Compound & Symmetry & System & Functional & Remark & Result & experimental value \\
\hline
PuCu$_3$Se$_3$ & #148 & - & DFT (r2SCAN) & - & effective hole mass parallel to the ab plane 0.38 m_0; hole effective mass along [001] 0.83 m_0 & - \\
Ti$_3$NiZnMgO$_9$ & #143 & at 300 K & r2SCAN+U & - & ω at 50% κ$_{ph}$ accumulation 77 cm-1; ω at 90% κ$_{ph}$ accumulation 154 cm-1 & - \\
chalcopyrite ZnSiSb$_2$ & - & Sb$_\text{i}$, in the growth that favours it most & r2SCAN+rVV10 with HSE06 band edges & - & midgap formation energy 3.13 eV & - \\
IrNi$_4$La$_2$Ge$_3$ & #115 & - & DFT (r2SCAN) & - & mean Bader charge on lanthanum atoms 1.56 e; mean Bader charge on nickel atoms -0.31 e; mean Bader charge on iridium atoms -0.89 e; mean Bader charge on germanium atoms -0.34 e & - \\
Al$_7$Cu$_2$Ni$_5$ & #65 & - & PET-OMat-S (machine-learned potential) & - & formation enthalpy -0.54 eV atom⁻¹ & - \\
VCoRh & Cm & - & DFT (r2SCAN) & - & V 3d projected DOS at the Fermi level (states/eV per V atom) 0.88; Co 3d projected DOS at the Fermi level (states/eV per Co atom) 0.59; Rh 4d projected DOS at the Fermi level (states/eV per Rh atom) 0.34 & - \\
Cu3MoTe4 & P-43m & - & r2SCAN+rVV10 & - & net magnetization 0.12 Bohr magnetons per atom & - \\
ZnPb$_6$Te$_7$ & #139 & - & MACE-MPA-0 (machine-learned potential) & without LO-TO splitting & highest-frequency Γ mode without LO–TO splitting 154 cm-1 & - \\
ZnCu$_8$Ni$_2$ & #12 & - & DFT (r2SCAN) & - & 3d orbital population per Ni atom (occupied states) 9.0; centre of gravity of the occupied Ni 3d states with respect to the Fermi energy -1.46 eV; 3d orbital population per Cu atom (occupied states) 9.8; centre of gravity of the occupied Cu 3d states with respect to the Fermi energy -3.09 eV; 3d orbital population per Zn atom (occupied states) 10; centre of gravity of the occupied Zn 3d states with respect to the Fermi energy -7.59 eV & - \\
Pt5TlSi & P4/mmm & - & DFT (r2SCAN) & - & shear modulus μ 60.5 GPa; Young's modulus of elasticity 165 GPa; Poisson ratio 0.37; volumetric mass density 17.6 g/cm^3; bulk modulus −V(∂P/∂V) 206 GPa; elastic anisotropy index Aᵁ 0.79 & - \\
NiRhHg$_3$Mg & #12 & at 12 GPa & r2SCAN+rVV10 & - & density of states N(E) averaged over approximately E$_F$ ± 0.2 eV 0.387 states/eV per atom & - \\
GaBe$_2$CuS$_4$ & #121 & - & DFT (r2SCAN) & - & wavenumber of the most intense infrared band 485 cm-1; intensity of the strongest IR band 1947 km/mol; summed IR intensity ΣI_IR 3540 km/mol; highest polar longitudinal optical phonon frequency 609 cm-1 & - \\
K$_3$Bi$_2$As$_3$O$_{12}$ & #15 & - & DFT (r2SCAN) & - & V/N 15.4 Å^3/atom & volume 15.38 Å³/atom (293 K, diffraction) \\
TiBaLi$_2$S$_4$ & #121 & - & DFT (r2SCAN) & - & V/N 23.1 Å^3/atom & - \\
Zr2B & C2/m & - & DFT (r2SCAN) & metallic, and in good metals electrons carry most of the heat & K/G 1.69; longitudinal wave speed c$_L$ 6.00 km/s; sound velocity v$_T$ (shear mode) 3.45 km/s; mean acoustic wave velocity 3.83 km/s; Debye characteristic temperature 444 K; minimal lattice thermal conductivity (k$_{min}$) 1.1 W/m·K & - \\
(001) InLa$_8$Mg$_2$ surface & #12 & 7.6 Å film & DFT (r2SCAN) & - & electron work function 2.94 eV & - \\